Computed values

wolframite-type ScNbO4 (space group P2/c); DD-r2SCANH with spin-orbit coupling; calculated bandgap energy 5.8 eV [expt.: optical gap = 4.8 eV (from a fit with excitons, not a Tauc plot, at room temperature, by diffuse reflectance, on a powder)]
Gd7RuI12 (space group R-3); DFT-HSE06; calculated bandgap energy 0.5 eV
ordered Ga0.5Al0.5BN2 (space group R3m), P = 20 GPa; optB86b-vdW; calculated bandgap energy 2.6 eV
Sr2CaMg6Sb6 (space group P-31m); sX-LDA; calculated bandgap energy 1.2 eV
Na2La4Ta2S11O (space group P1); BEEF-vdW; calculated bandgap energy 1.5 eV
La2CoHfO6 (space group P21/c); DFT-HSE06; calculated bandgap energy 4.5 eV
C22H12Br4FeO2S16 (space group P1); DFT-HSE06; calculated bandgap energy 0.0 eV
ordered Mg0.25Hg0.75S (space group P3m1), applied [1-100]–[0001] shear of +6.75%; DFT-r2SCAN; calculated bandgap energy 0.4 eV
TiS2 (space group R-3m), at 4 GPa; HSE06+D3(BJ) (remark: doubtful); calculated bandgap energy 0.4 eV [expt.: TiS2 (CdI2 type, P-3m1) at ambient pressure: band gap = 0.3 eV (single crystal)]
Hf3N4 (space group R-3m); DFT-HSE06; calculated bandgap energy 2.0 eV [expt.: Hf3N4 (I-43d): band gap = 2.05 eV (soft X-ray absorption and emission spectroscopy)]
PdSbTe (space group P21/c); DFT-HSE06; calculated bandgap energy 0.0 eV [expt.: PdSbTe (cobaltite type): band gap = 0 eV (a metal, no gap)]
ordered AlSb0.5P0.5 (space group I-42d); r2SCANh; calculated bandgap energy 1.9 eV
ordered Zr0.5Ti0.5Co (space group Fm-3m); DFT-r2SCAN; calculated bandgap energy 0.0 eV
Ra2Cu2VF12 (space group P-1); DFT-HSE06; calculated bandgap energy 3.2 eV
CaLaAgZn (space group F-43m); DFT-r2SCAN; calculated bandgap energy 0.0 eV
Li3RuCl8 (space group C222); DFT-r2SCAN; calculated bandgap energy 0.3 eV
V3O4F2 (space group P1); DFT-HSE06; calculated bandgap energy 1.2 eV
Y4CoTe (space group Pnma); DFT-r2SCAN; calculated bandgap energy 0.0 eV
Ta2TiRh9 (space group P-3m1); BEEF-vdW; calculated bandgap energy 0.0 eV
Na3LaEr2S6 (space group C2/m); DFT-HSE06 (remark: 4f levels left out); calculated bandgap energy 3.3 eV
Ga2AlB3N6 (space group P-62m); M06; calculated bandgap energy 4.2 eV
KC2N2I (space group C2/m); DFT-HSE06; calculated bandgap energy 5.5 eV
Sr10V6O25 (space group P-6); DFT-HSE06; calculated bandgap energy 3.5 eV
ZrVMo2N4 (space group P3m1); optPBE-vdW; calculated bandgap energy 0.0 eV